DFT results

At the HSE06@PBE level, tetragonal ZrO2 shows a calculated smallest direct gap of 6.191 eV. In experiments on ZrO2 (tetragonal, P42/nmc), the smallest direct gap is 5.87 eV (film, nanostructure, 5 nm layers in Al2O3 nanolaminate, Al2O3 absorption subtracted, optical transmission and reflection). At the LDA level, an ultrathin sheet of monoclinic Sb4SSeTe4 (Cm) (number of layers: 1) shows a calculated smallest direct gap of 0.852 eV. According to PBE+D3(BJ), an ultrathin sheet of InGaS2 (bilayer, parallel stacking, S above a hollow site) has a calculated smallest direct gap of 1.496 eV. According to r2SCAN+rVV10, trigonal InGaP2 (P3m1) has a calculated smallest direct gap of 1.047 eV. As measured, InGaP2 (alloy, F-43m) has a band gap of 1.9 eV (295 K). At the HSE06@PBE level, cubic Au2S (Pn-3m) (+1% isotropic strain within the (001) plane) shows a calculated smallest direct gap of 2.537 eV. At the HSE06@PBE level, InP (P = 1.5 GPa) shows a calculated smallest direct gap of 1.465 eV. Experiment gives InP (zinc blende, F-43m) at ambient pressure a band gap of 1.34 eV (300 K). According to PBEsol, monoclinic TaVO5 (P2_1/m) has a calculated smallest direct gap of 1.717 eV. At the PBE0@PBE level, hexagonal LiNbO2 (P6_3/mmc) shows a calculated smallest direct gap of 3.097 eV. At the PBE level, tetragonal K2TaNbO6 (P4/mmm) (P = 4 GPa) shows a calculated smallest direct gap of 2.059 eV. At the PBE level, an ultrathin sheet of AlN shows a calculated smallest direct gap of 3.784 eV. According to HSE06@PBE, tetragonal AlGa3P4 (I-42m) has a calculated smallest direct gap of 2.289 eV. According to HSE06@PBE, the (100) surface of In2AlAs3 (I-4m2) (6.3 Å film) has a calculated smallest direct gap of 1.446 eV. At the GLLB-SC level, cubic Li2S shows a calculated smallest direct gap of 6.952 eV. According to HSE06, zinc-blende AlP has a calculated smallest direct gap of 4.434 eV. Measurements on it find a smallest direct gap of 3.58 eV (zincblende, 300 K). According to PBEsol+D3, CdTe (under biaxial strain of -1.5% in the (110) plane, other dimensions fixed) has a calculated smallest direct gap of 0.655 eV. As measured, unstrained CdTe (F-43m) has a band gap of 1.49 eV (300 K). According to mBJ, B3 ZnO has a calculated smallest direct gap of 2.473 eV. When ZnO (F-43m) is measured, the band gap is 3.27 eV (zinc blende). According to HSE03, monoclinic In6AlAs7 (Cm) has a calculated smallest direct gap of 0.520 eV. At the PBEsol level, AlAs shows a calculated smallest direct gap of 1.677 eV. Experiment gives it a smallest direct gap of 2.95 eV (cubic). According to HSE03, tetragonal ScB2AlN4 (P-42m) has a calculated smallest direct gap of 3.699 eV. At the HSEsol level, β-Mg2Si (uniaxial [111] strain of +3%) shows a calculated smallest direct gap of 2.199 eV. Experiment gives unstrained Mg2Si (Fm-3m) a smallest direct gap of 2.17 eV. According to r2SCAN, rhombohedral C3Si2 (R3m) (+1.5% isotropic strain within the (0001) plane) has a calculated smallest direct gap of 1.481 eV. According to HSE06@PBE, BN (F-43m) (-1% biaxial strain in the (111) plane) has a calculated smallest direct gap of 10.43 eV. In the lab, BN (hexagonal (layered), P63/mmc) shows a smallest direct gap of 6.42 eV (film, 300 K, photocurrent excitation spectroscopy). At the GW (G₀W₀@PBE) level, rhombohedral PbSiC2 (R3m) shows a calculated smallest direct gap of 1.518 eV. According to RPBE, tetragonal InAl2P3 (I-4m2) (constrained to the GaAl2P3 lattice) has a calculated smallest direct gap of 1.763 eV. According to HSE06@PBE, anti-La2O3-type Mg3Sb2 (P = 2 GPa) has a calculated smallest direct gap of 1.770 eV. According to GW (G₀W₀@PBE), rock-salt SrTe (under biaxial strain of +1.6% in the (001) plane, other dimensions fixed) has a calculated smallest direct gap of 3.653 eV. When unstrained SrTe (Fm-3m) is measured, the smallest direct gap is 3.6 eV (optical spectroscopy). According to HSE06, T2-MgAl2C2 (P-3m1) (+1.6% isotropic strain within the (11-20) plane) has a calculated smallest direct gap of 3.869 eV. According to PBE+SOC, trigonal Ge2Si (P3m1) has a calculated smallest direct gap of 0.419 eV. At the GW (G₀W₀@PBE) level, rock-salt BaS (Fm-3m) (+2% biaxial strain in the (001) plane, other dimensions held) shows a calculated smallest direct gap of 3.706 eV. Experiment gives unstrained BaS (NaCl structure, Fm-3m) a smallest direct gap of 3.94 eV (2 K, at X). At the HSE06 level, a monoclinic InScO3(100) slab (C2/m) (11.5 Å thin film) shows a calculated smallest direct gap of 3.732 eV. According to PBE, O3-NaRhO2 (+2% isotropic strain within the (11-20) plane) has a calculated smallest direct gap of 1.313 eV. In experiments on unstrained NaRhO2 (R-3m), the band gap is 1.8 eV (298 K, UV-vis diffuse reflectance). According to LDA, trigonal W4Se5Te3 (P3m1) has a calculated smallest direct gap of 0.982 eV.